Q: What does DFT (r2SCAN) give for Al as a dilute alloying solute in rhombohedral SrMo6S8 (R-3, no. 148) (remark: it replaces Sr; with a chemical potential of -4.06 eV for the replaced atom)?
A: The heat of solution from its element is -0.09 eV.

Task: estimate the r2SCAN+rVV10 with HSE06 band edges result for a Te-on-Sb antisite in rhombohedral GeSb2Te4 (R3m, no. 160) (site 3a at 0 0 0.57, in the growth that favours it most) (remark: further charges may be stable).
Answer: formation energy with Fermi level in mid gap 1.04 eV

Task: estimate the r2SCAN+D3(BJ) result for orthorhombic YAlO3 (+2.4% uniaxial strain along [100], other dimensions held).
Answer: lowest optical phonon at the zone centre (negative if imaginary) 129.9 cm⁻¹, mean electronic relative permittivity 3.833 and long-wavelength refractive index (mean over directions) 1.958
When unstrained YAlO3 (Pnma) is measured, the refractive index is 1.938 (at 589 nm). When unstrained YAlO3 (orthorhombic distorted perovskite (Pbnm), Pnma) is measured, the electronic permittivity is 3.7 (single crystal, along c, 300 K, spectroscopic ellipsometry).

Task: estimate the r2SCAN+U result for orthorhombic CoO2 (Pbcn, no. 60).
Answer: net moment 0.33 μB per atom